We ran an estimate of Ce³⁺'s light (r²SCAN+U ΔSCF and a learned potential's force constants) on Cs2NaYH6 (Fm-3m) and found that its estimated Stokes shift of Ce³⁺ is 0.22 eV and its estimated width of each of Ce³⁺'s two emission bands at 300 K is 294 meV.